Calculated properties

crystal, symmetry, system, lab value, theory, remark, result
monoclinic Li5Mn7O16, "P2/m, no. 10", -, -, "harmonic phonons (r²SCAN+U, with PBEsol+U's Born charges)", -, "ω_upper/ω_lower of the lowest-lying phonon gap (r2SCAN+U, 1 if none) 1; zero-point energy (r2SCAN+U) 80.0 meV/atom; S_vib (298 K, r2SCAN+U) 375 J/(mol K); C_V at 298 K (harmonic, r²SCAN+U) 487 J/(mol K)"
cubic PdIn2, "Fm-3m, no. 225", -, -, DFT (r2SCAN), -, lowest optical phonon frequency at Γ (imaginary shown as negative) 128.0 cm-1; average linear CTE at 300 K 13.88 ×10⁻⁶ K⁻¹; macroscopic Grüneisen parameter at 300 K 2.003; constant-pressure heat capacity (Cp) at 300 K 75.48 J/(mol K); third-law entropy at 298.15 K 128.04 J/(mol K)
tetragonal SrNi2P2, "I4/mmm, no. 139", +2.4% biaxial strain in the (110) plane, -, PBEsol+DMFT, -, electronic specific-heat coefficient γ 8.330 mJ/(mol K²)
rhombohedral PbAl2O(BO3)2, "R32, no. 155", -, -, "r²SCAN, harmonic", -, upper edge divided by lower edge of the lowest-frequency gap in the r2SCAN phonon spectrum (set to 1 without a gap) 1.1; ZPVE (r²SCAN) 97.9 meV/atom; vibrational entropy S_vib at 298 K (r2SCAN) 216 J/(mol K)
orthorhombic MnCo2Al2Ga2, "F222, no. 22", -, -, PBEsol+DMFT, -, electronic specific-heat coefficient γ 39.193 mJ/(mol K²)
tetragonal Hf2Zr2MnFe3, "P4mm, no. 99", 2 + 2 superlattice, -, PBEsol+DMFT, -, electronic specific-heat coefficient γ 19.656 mJ/(mol K²)
rhombohedral MoS2, -, -, "volume = 17.73 Å³/atom (diffraction), density = 5.0098 g/cm³ (3R, single crystal), bulk modulus = 49 GPa (3-layer polytype, powder, 300 K, synchrotron X-ray diffraction); MoS2 (P63/mmc): heat capacity = 15.19 cal/(mol K) (293 K)", r²SCAN+rVV10, -, volume V at T = 300 K 18.18 Å3/atom; ρ(300 K) 4.87 g cm⁻³; bulk modulus K_0 in the static approximation 38 GPa; bulk modulus of elasticity at 0 K 37 GPa; bulk modulus of elasticity at 300 K 35 GPa; constant-pressure heat capacity at 300 K 62.7 J/(mol K)
hexagonal Ni2GaSb, "P-6m2, no. 187", on the lattice of Ni2SnSb, -, PBEsol+DMFT, -, electronic specific-heat coefficient γ 7.216 mJ/(mol K²)
rhombohedral Mg2CuAu4Sn, "R-3m, no. 166", -, -, DFT (r2SCAN), -, convex hull distance ΔE_hull 68 meV/atom; cohesive energy 3.35 eV per atom; D(E_F) 0.27 per eV per atom; bare linear specific-heat coefficient γ_b 5.04 mJ/(mol K²); ρ 12.05 g cm⁻³; ΔE_f with SOC -0.314 eV per atom
pyrochlore Tb2Sn2O7, -, -, -, DFT (r2SCAN), -, heat capacity at constant volume (50 K) 36 J/(mol K); heat capacity at constant volume (100 K) 92 J/(mol K); heat capacity at constant volume (200 K) 172 J/(mol K); heat capacity at constant volume (298 K) 213 J/(mol K); heat capacity at constant volume (600 K) 255 J/(mol K); heat capacity at constant volume (1000 K) 267 J/(mol K)
orthorhombic Ga4Al5, "Cmmm, no. 65", -, -, DFT (r2SCAN), -, convex hull distance ΔE_hull 74 meV/atom; cohesive energy 3.18 eV per atom; D(E_F) 0.37 per eV per atom; bare linear specific-heat coefficient γ_b 7.83 mJ/(mol K²); ρ 4.51 g cm⁻³
CoV4S8, P63/mmc, -, -, DFT (r2SCAN), -, convex hull distance ΔE_hull 42 meV/atom; cohesive energy 4.64 eV per atom; D(E_F) 0.05 per eV per atom; bare linear specific-heat coefficient γ_b 1.6 mJ/(mol K²); ρ 4.10 g cm⁻³
rhombohedral ScCr2VO6, "R3, no. 146", -, -, r²SCAN+U, -, 50 K vibrational entropy 3 J/(mol K); 100 K vibrational entropy 21 J/(mol K); 200 K vibrational entropy 84 J/(mol K); 298 K vibrational entropy 148 J/(mol K); 600 K vibrational entropy 295 J/(mol K); 1000 K vibrational entropy 416 J/(mol K)
Cr2GeC MAX phase, -, "double counting: fixed, bands: pbesol, kelvin: 600", "Cr2GeC (Cr2AlC type, P63/mmc): band gap = 0 eV (a metal, no gap), Sommerfeld coefficient = 25 mJ/(mol K²) (specific heat)", "PBEsol+DMFT at 600 K with a fixed double counting, paramagnetic", -, DMFT gap in the paramagnetic phase 0.0 eV; correlation-induced mass enhancement calculated with DMFT 1.50; Sommerfeld coefficient γ per formula unit from DMFT 12.6 mJ/(mol K²); largest PM-state long-lived site magnetic moment along one axis calculated with DMFT 0.50 μB; largest equal-time local moment ⟨m_z²⟩^(1/2) from dynamical mean-field theory (DMFT) 1.98 μB
tetragonal V3Ag2, "I4/mmm, no. 139", -, -, PBEsol+DMFT, -, electronic specific-heat coefficient γ 13.880 mJ/(mol K²)
tetragonal Ti5AgAl4, "P4/mmm, no. 123", -, -, DFT (r2SCAN), -, convex hull distance ΔE_hull 18 meV/atom; cohesive energy 4.42 eV per atom; D(E_F) 0.62 per eV per atom; bare linear specific-heat coefficient γ_b 14.6 mJ/(mol K²); ρ 4.65 g cm⁻³
amorphous Si59Al33Li8 oxide, -, -, -, r²SCAN+rVV10, a learned potential made the glass; the cells have voids, S_vib(300 K) 1.71 k_B per atom; ZPVE 98.6 meV/atom
hexagonal Zr3Rh2Au3, "P-62m, no. 189", -, -, DFT (r2SCAN), -, convex hull distance ΔE_hull 8 meV/atom; cohesive energy 5.52 eV per atom; D(E_F) 0.59 per eV per atom; bare linear specific-heat coefficient γ_b 11.04 mJ/(mol K²); ρ 12.06 g cm⁻³; ΔE_f with SOC -0.760 eV per atom
Ca3Tl, Fm-3m, -, -, DFT (r2SCAN), -, convex hull distance ΔE_hull 150 meV/atom; cohesive energy 2.29 eV per atom; D(E_F) 0.79 per eV per atom; bare linear specific-heat coefficient γ_b 7.44 mJ/(mol K²); ρ 4.13 g cm⁻³; ΔE_f with SOC -0.226 eV per atom
tetragonal Sr2Au4Ga3Si, "P-4m2, no. 115", -, -, DFT (r2SCAN), -, convex hull distance ΔE_hull 19 meV/atom; cohesive energy 3.64 eV per atom; D(E_F) 0.38 per eV per atom; bare linear specific-heat coefficient γ_b 9.0 mJ/(mol K²); ρ 9.47 g cm⁻³; ΔE_f with SOC -0.615 eV per atom
hexagonal Sc8PdIn3, "P63mc, no. 186", -, -, DFT (r2SCAN), -, convex hull distance ΔE_hull 3 meV/atom; cohesive energy 4.15 eV per atom; D(E_F) 0.49 per eV per atom; bare linear specific-heat coefficient γ_b 13.7 mJ/(mol K²); ρ 4.98 g cm⁻³
orthorhombic Pd5InAl2, "Cmmm, no. 65", -, -, "r²SCAN, harmonic, at constant volume", -, C_V(298 K) from r2SCAN harmonic phonons 188.8 J/(mol K)
monoclinic La6Bi5Se, "C2/m, no. 12", -, -, r²SCAN+rVV10, -, convex hull distance ΔE_hull 5 meV/atom; cohesive energy 4.86 eV per atom; D(E_F) 0.24 per eV per atom; bare linear specific-heat coefficient γ_b 6.8 mJ/(mol K²); ρ 7.74 g cm⁻³; ΔE_f with SOC -1.450 eV per atom
tetragonal Zr4Ni, "I4/mmm, no. 139", -, -, PBEsol+DMFT, -, electronic specific-heat coefficient γ 14.105 mJ/(mol K²)
Li4MnSc3S8, R-3m, -, -, DFT (r2SCAN), -, convex hull distance ΔE_hull 20 meV/atom; cohesive energy 4.62 eV per atom; D(E_F) 0.13 per eV per atom; bare linear specific-heat coefficient γ_b 4.8 mJ/(mol K²); ρ 2.81 g cm⁻³
monoclinic LaSn3Se6, "P21/m, no. 11", -, -, r²SCAN+rVV10, -, convex hull distance ΔE_hull 73 meV/atom; cohesive energy 3.95 eV per atom; D(E_F) 0.28 per eV per atom; bare linear specific-heat coefficient γ_b 6.7 mJ/(mol K²); ρ 5.96 g cm⁻³; ΔE_f with SOC -0.866 eV per atom
cubic NbV4Co, "F-43m, no. 216", -, -, PBEsol+DMFT, -, electronic specific-heat coefficient γ 25.674 mJ/(mol K²)
ScMgCu4Ga2, P4/mmm, -, -, DFT (r2SCAN), -, convex hull distance ΔE_hull 80 meV/atom; cohesive energy 3.62 eV per atom; D(E_F) 0.26 per eV per atom; bare linear specific-heat coefficient γ_b 4.96 mJ/(mol K²); ρ 6.79 g cm⁻³
Ba5Ir2O10, C2221, -, -, DFT (r2SCAN), -, heat capacity at constant volume (50 K) 112 J/(mol K); heat capacity at constant volume (100 K) 207 J/(mol K); heat capacity at constant volume (200 K) 309 J/(mol K); heat capacity at constant volume (298 K) 359 J/(mol K); heat capacity at constant volume (600 K) 405 J/(mol K); heat capacity at constant volume (1000 K) 416 J/(mol K)
Ni3In7 with Pd on 1 of 6 Ni sites, -, -, -, DFT (r2SCAN), -, excess volume relative to the pure elements -9.50 %; formation energy -0.2277 eV/atom; energy relative to competing phases 0.0018 eV/atom
rhombohedral HfZr2N, "R-3m, no. 166", -, -, DFT (r2SCAN), -, convex hull distance ΔE_hull 83 meV/atom; cohesive energy 6.59 eV per atom; D(E_F) 0.91 per eV per atom; bare linear specific-heat coefficient γ_b 8.60 mJ/(mol K²); ρ 8.72 g cm⁻³; ΔE_f with SOC -0.965 eV per atom
cubic Ba2ZrNbO6, "Fm-3m, no. 225", -, -, DFT (PBEsol), -, average linear CTE at 300 K 6.823 ×10⁻⁶ K⁻¹; macroscopic Grüneisen parameter at 300 K 1.460; constant-pressure heat capacity (Cp) at 300 K 209.6 J/(mol K); third-law entropy at 298.15 K 234.3 J/(mol K)